{"compound": "BeS", "space_group": "No. 164", "method": "MACE-MPA-0+D3(BJ) (machine-learned potential)", "V/N [Å³ per atom]": 15.0}
{"compound": "SrMgF₄", "space_group": "No. 14", "measured": "SrMgF4 (P21): volume 13.20 Å³/atom (150 K, diffraction)", "method": "r2SCAN", "V/N [Å³ per atom]": 13.4}
{"compound": "Ti2Rh2Zn3", "space_group": "C2/m", "method": "r2SCAN", "V/N [Å³ per atom]": 14.7}
{"compound": "BaInSb", "space_group": "No. 62", "method": "PBEsol", "V/N [Å³ per atom]": 35.3}